crystal  symmetry  system  method  result  observed
In2S3  R-3c, no. 167  uniaxial strain ∥ [11-20]: +1%  HSE06  calculated band gap 1.45 eV  unstrained In2S3 (β, I41/amd): band gap 2.1 eV (indirect)
Al5CoNi4  P4/mmm, no. 123  -  PBEsol  lowest optical phonon at the zone centre (negative if imaginary) 102.1 cm⁻¹  -
BaTi4Te8  R-3m  -  r²SCAN+rVV10  states at the Fermi level 0.56 per eV per atom  -
HfGaAl  P4/nmm  -  PBEsol  density of states within about 0.2 eV of the Fermi level 0.382 states/eV per atom; shear modulus (Hill average) 53.54 GPa; Young's modulus (Hill average) 139.7 GPa; elastic constant C11 191.7 GPa; elastic constant C12 118.0 GPa; elastic constant C13 51.92 GPa  -
TaAlCaBaO6  F-43m, no. 216  -  r2SCAN  density 6.65 g/cm³; energy above competing phases 63 meV/atom; cohesive energy 6.55 eV/atom  -
Ga12CrDy4  Im-3m, no. 229  -  r2SCAN  vibrational free energy (50 K) 24 meV/atom; vibrational free energy (100 K) 19 meV/atom; vibrational free energy (200 K) -4 meV/atom; vibrational free energy (298 K) -39 meV/atom; vibrational free energy (600 K) -188 meV/atom; vibrational free energy (1000 K) -447 meV/atom  -
CuNa4KO2Se  P4/mmm, no. 123  uniaxial strain ∥ [001]: +1.5%  PBEsol  lowest optical phonon at the zone centre (negative if imaginary) 70.15 cm⁻¹; mean electronic relative permittivity 3.648; long-wavelength refractive index (mean over directions) 1.910  -
Cu3RbS2  C2/m, no. 12  -  HSE06+SOC  undoped conductivity over relaxation time (best conducting, 900 K) 0.00078 ×10¹⁸ per Ω m s; undoped conductivity over relaxation time (second, 900 K) 0.00051 ×10¹⁸ per Ω m s; undoped conductivity over relaxation time (third, 900 K) 0.00041 ×10¹⁸ per Ω m s  -
NaCl-type HoN  -  -  r2SCAN  volume 14.3 Å³/atom  volume 14.47 Å³/atom (diffraction)
V2KRbO6  C2/c, no. 15  -  r2SCAN  energy above hull 17 meV/atom; cohesive energy 5.32 eV/atom; density 3.02 g/cm³  -
AlMg  Cmcm, no. 63  -  r2SCAN  calculated band gap 0.00 eV  AlMg (phase not stated): band gap 0 eV (metallic, no gap)
GaAlSb2  R3m  (11-20) surface  RPBE  adsorption energy of C by RPBE 3.81 eV  -
RhCa2Na3O6  C2/m, no. 12  -  r2SCAN  net moment 0.00 μB/atom  -
NpCrRa2O6  Fm-3m, no. 225  -  r²SCAN+U  mean Bader charge (Ra) 1.61 e; mean Bader charge (Cr) 1.87 e; mean Bader charge (Np) 2.60 e; mean Bader charge (O) -1.28 e  -
TiBaNa2O4  I-42m, no. 121  -  r²SCAN shifted to the HSE06 gap  onset of direct absorption at 1 per μm 6.12 eV; calculated onset above band gap 0.40 eV; onset of direct absorption at 10 per μm 6.36 eV; direct absorption at 589 nm 0.00 per μm; efficiency of an ideal solar cell 0.5 μm thick by direct absorption 0.0 %  -
Ag2Pd9Mn  P4/mmm, no. 123  -  r2SCAN  net moment 0.52 μB/atom  -
NbOF3  Cmcm  interstitial H  r²SCAN+rVV10 with HSE06 band edges  transition level above valence band (+1/0) 4.03 eV; transition level below conduction band (+1/0) 0.01 eV  -
Gd6IrO12  R-3  -  r²SCAN shifted to the HSE06 gap  refractive index at 589 nm (across c) 2.54; refractive index at 589 nm (along c) 2.77  -
GaAu2Cu4  Cmmm, no. 65  -  r2SCAN  volume 14.3 Å³/atom  -
IrYAs  P-62m, no. 189  -  r2SCAN  shear modulus 64.5 GPa; Young's modulus 170 GPa; Poisson ratio 0.32; density 10.8 g/cm³; hydrostatic bulk modulus 154 GPa; universal anisotropy index 0.05  -
TaAg2KSe4  Ama2, no. 40  -  HSE06  calculated least direct gap 2.44 eV  -
NbZrSi2  P21/m, no. 11  -  r2SCAN  electron-phonon coupling constant λ 0.449; electrons' mean free path at 300 K 5.779 nm  -
Ag2B2Te3Se  C2  -  SevenNet-l3i5 (machine-learned potential)  shear modulus (Hill average) 15.07 GPa; Young's modulus (Hill average) 40.15 GPa; highest zone-centre vibration of the computed cell 496.7 cm⁻¹; Poisson's ratio (Hill average) 0.333; longitudinal speed of sound in a polycrystal 3.117 km/s; transverse speed of sound in a polycrystal 1.561 km/s  -
ordered WS0.75Se1.25  P3m1, no. 156  -2.4% biaxial strain parallel to (0001)  M08-SO  calculated band gap 3.04 eV  -